ZnCo2O4 (Fd-3m)
functional: LAK
formation enthalpy: -1.63 eV/atom

Na$_{2}$In$_{2}$RhO$_{6}$ (C2/m, #12)
functional: r2SCAN
formation enthalpy: -1.56 eV/atom

high-pressure monoclinic NbS$_{3}$
functional: r2SCAN+rVV10
formation enthalpy: -0.97 eV/atom

MnScPaO6 (P312)
functional: r2SCAN+U
formation enthalpy: -3.22 eV/atom

Sc$_{3}$Mn$_{3}$Al$_{7}$Si$_{5}$ (P6$_{3}$/mmc, #194)
functional: r2SCAN
formation enthalpy: -0.46 eV/atom

Ba$_{2}$AgSbO$_{6}$ (I4/m, #87)
functional: BLYP+D3(BJ)
remark: doubtful: it includes the strain energy of another functional's geometry
formation enthalpy: -1.89 eV/atom

Cs$_{2}$Ce$_{2}$ScS$_{6}$ (C2/m, #12)
functional: r2SCAN+rVV10
formation enthalpy: -2.06 eV/atom

CuUCl$_{6}$ (Cm, #8)
functional: r2SCAN+rVV10
formation enthalpy: -1.68 eV/atom

NbCr$_{2}$C$_{2}$N (Amm2, #38)
functional: RPA@r2SCAN
remark: doubtful: it includes the strain energy of another functional's geometry
formation enthalpy: -0.28 eV/atom

Hg$_{3}$Zn$_{5}$S$_{7}$Se (P3m1, #156)
functional: PET-MAD-S 1.6 (machine-learned potential)
formation enthalpy: -0.68 eV/atom

Ta$_{4}$As$_{5}$P$_{3}$ (P1, #1)
functional: PBEsol
formation enthalpy: -0.60 eV/atom

L12 Cu3Au (Pm-3m)
functional: revPBE
formation enthalpy: -0.04 eV/atom
observed: formation enthalpy -29 kJ/mol (320 K)

AuIn$_{2}$Te$_{4}$ (P3m1, #156)
functional: r2SCAN+rVV10
formation enthalpy: -0.22 eV/atom

AuScTe2 (Amm2)
functional: r2SCAN+rVV10
formation enthalpy: -0.84 eV/atom

KLi2AsS4 (I-42m)
functional: r2SCAN
formation enthalpy: -1.03 eV/atom

zinc-blende ZnPo
functional: HSE06+D3
formation enthalpy: -0.27 eV/atom

kochkarite (PbBi4Te7) (P-3m1)
functional: HSE06+D3
formation enthalpy: -0.29 eV/atom
observed: formation enthalpy -223 kJ/mol

Ba$_{6}$AgAu$_{2}$ (Pnnm, #58)
functional: r2SCAN
formation enthalpy: -0.42 eV/atom

Ca2Si (P63/mmc)
functional: r2SCAN
formation enthalpy: -0.49 eV/atom
observed: Ca2Si (Pnma): formation enthalpy -168 kJ/mol, or -0.5804 eV/atom (powder, 298 K, Knudsen effusion mass spectrometry and microbalance)

NZP-type SrTi$_{4}$(PO$_{4}$)$_{6}$
functional: r2SCAN
formation enthalpy: -2.85 eV/atom

Rb$_{2}$SiS$_{3}$ (C2/m, #12)
functional: HSE06
formation enthalpy: -1.23 eV/atom

Cs$_{2}$NaZrTeI$_{5}$ (I4, #79)
functional: r2SCAN+rVV10
formation enthalpy: -1.40 eV/atom

Ba2Sr2Ag3 (C2/m)
functional: r2SCAN
formation enthalpy: -0.17 eV/atom

HgGa$_{2}$S$_{2}$ (R$\bar{3}$m, #166)
functional: r2SCAN+rVV10
formation enthalpy: -0.58 eV/atom